Calculated properties

Compound  Symmetry  Case  Theory  Remark  Heat of formation [eV atom⁻¹]  expt.
SrHgSn  P63mc, No. 186  -  r²SCAN+rVV10  -  -0.67  -
CrF2  Pca21, No. 29  -  r²SCAN+U+rVV10  -  -2.65  CrF2 (P21/c): formation enthalpy -778 kJ/mol (298 K)
U2Mo  I4/mmm, No. 139  -  DFT-PBE  -  0.08  -
In2TeSe  P4/mmm  -  TPSS  doubtful: it includes the strain energy of another functional's geometry  -0.19  -
ordered Mg0.5Zn0.5  Pm-3m, No. 221  -  DFT-r2SCAN  -  -0.07  MgZn (phase not stated): formation enthalpy -4 kcal/mol (298 K)
NbCr2RuCN  Pm, No. 6  2:2 superlattice  PET-OMat-S (machine-learned potential)  doubtful: the cells may differ in a second way, such as a distortion that only some of them made, so their differences needn't come from the stated change  -0.06  -
Mg2PdH2  I4/mmm, No. 139  -  DFT-r2SCAN  -  -0.27  -
Si2TeO7  P-1  -  r²SCAN+rVV10  -  -2.20  -
B19 TiPt  -  -  DFT-r2SCAN  -  -1.00  -
CsGaH4  F-43m, No. 216  -  DFT-r2SCAN  -  -0.26  -
NaScPb  Pnma, No. 62  -  DFT-r2SCAN  -  -0.34  -
CeNiAl4Ge2  R-3m, No. 166  -  DFT-r2SCAN  -  -0.55  -
Al4AsP3  P-43m  -  DFT (LDA)  -  -0.56  -
Cs2AgGeCl5  Ima2, No. 46  -  DFT-r2SCAN  -  -1.47  -
LuOCl  R-3m  -  optB86b-vdW  -  -3.26  formation enthalpy -976.9 kJ/mol (powder, average of published experimental values)
Th2Sb2AsS  P4mm, No. 99  -  r²SCAN+rVV10  -  -1.41  -
UNiAs2  P4/nmm, No. 129  -  DFT-r2SCAN  -  -0.77  -
NiAs-type MoN  P63/mmc, No. 194  -  MACE-MPA-0 (machine-learned potential)  -  -0.19  MoN (phase not stated): formation enthalpy -70 kJ/mol
AgBiS2  R-3m, No. 166  -  DFT-HSE06  -  -0.26  AgBiS2 (phase not stated): formation enthalpy -118.6 kJ/mol, or -0.3073 eV/atom (298 K, EMF)
AuCl  Cmme  -  DFT-r2SCAN  -  -0.31  AuCl (I41/amd): formation enthalpy -35 kJ/mol (298 K, thermochemical tables)
In2Ga4NSb5  P3m1, No. 156  -  DFT (LDA)  -  0.07  -
NaAuSe  Cmme, No. 67  -  r²SCAN+rVV10  -  -0.66  -
La2NiMnO6  P63/mmc, No. 194  -  r²SCAN+rVV10  -  -2.49  -
VReB2  Amm2, No. 38  -  DFT-r2SCAN  -  -0.62  -
Cs2CaSiO4  I-4, No. 82  -  DFT-r2SCAN  -  -2.67  -
CO2  I-42d, No. 122  -  DFT-PBE  doubtful: it includes the strain energy of another functional's geometry  -0.87  -
Ge2TeSe  P21/m  -  r²SCAN+rVV10  -  -0.14  -
LuInF6  Fm-3m, No. 225  -  DFT-r2SCAN  -  -3.56  -
tetradymite Bi2Te2S  R-3m, No. 166  -  DFT-PBE  -  -0.29  -
Cs2CdSnPo4  I-42m, No. 121  -  r²SCAN+rVV10  -  -0.66  -
NaRuGe4  I4/mcm, No. 140  -  DFT-r2SCAN  -  -0.07  -
half-Heusler MgCuSn  -  -  PET-OMAD-S (machine-learned potential)  -  -0.20  -